Compound  Symmetry  Case  Method  Result  experiment
ordered CaIn0.5Al0.5  P4/mmm  -  r²SCAN  hull distance 72 meV/atom; energy of cohesion 2.93 eV/atom; electronic DOS g(EF) 0.47 per eV per atom; bare electronic specific heat coefficient γ 2.20 mJ/(mol K²); D_calc 3.42 g cm⁻³  -
Cr2Rh3  I4/mmm  strained +6.75% in shear between [110] and [001]  PBEsol+DMFT  Sommerfeld parameter γ 16.210 mJ/(mol K²)  -
Ag2BiCuF8  P-1  -  r²SCAN  hull distance 59 meV/atom; energy of cohesion 3.39 eV/atom; electronic DOS g(EF) 0.40 per eV per atom; bare electronic specific heat coefficient γ 11.3 mJ/(mol K²); D_calc 6.30 g cm⁻³; formation energy with SOC -1.762 eV/atom  -
La2YSn2  P4/mbm  -  r²SCAN  hull distance 25 meV/atom; energy of cohesion 4.56 eV/atom; electronic DOS g(EF) 0.59 per eV per atom; bare electronic specific heat coefficient γ 6.90 mJ/(mol K²); D_calc 6.25 g cm⁻³; formation energy with SOC -0.868 eV/atom  -
rock-salt lead(II) telluride (PbTe)  Fm-3m  -  r²SCAN+rVV10  lattice vibrational entropy at 50 K 28.2 J/(mol K); lattice vibrational entropy at 100 K 57.0 J/(mol K); lattice vibrational entropy at 200 K 89.8 J/(mol K); lattice vibrational entropy at 298 K 109.4 J/(mol K); lattice vibrational entropy at 600 K 144.2 J/(mol K); lattice vibrational entropy at 1000 K 169.6 J/(mol K)  standard entropy = 110 J/(mol K) (298.15 K, evaluated compilation)
Ta2NiPd6  P42/mnm  -  r²SCAN  hull distance 34 meV/atom; energy of cohesion 5.42 eV/atom; electronic DOS g(EF) 0.48 per eV per atom; bare electronic specific heat coefficient γ 10.17 mJ/(mol K²); D_calc 13.23 g cm⁻³; formation energy with SOC -0.405 eV/atom  -
AgAuS2  C2/m  -  r²SCAN+rVV10  heat capacity at constant volume (50 K) 36.8 J/(mol K); heat capacity at constant volume (100 K) 60.0 J/(mol K); heat capacity at constant volume (200 K) 84.0 J/(mol K); heat capacity at constant volume (298 K) 92.0 J/(mol K); heat capacity at constant volume (600 K) 97.6 J/(mol K); heat capacity at constant volume (1000 K) 99.2 J/(mol K)  -
chalcopyrite AGS (AgGaS2)  -  -  r²SCAN  heat capacity at constant volume (50 K) 32.0 J/(mol K); heat capacity at constant volume (100 K) 56.4 J/(mol K); heat capacity at constant volume (200 K) 82.0 J/(mol K); heat capacity at constant volume (298 K) 90.8 J/(mol K); heat capacity at constant volume (600 K) 97.2 J/(mol K); heat capacity at constant volume (1000 K) 98.8 J/(mol K)  heat capacity = 97.6 J/(mol K) (292 K)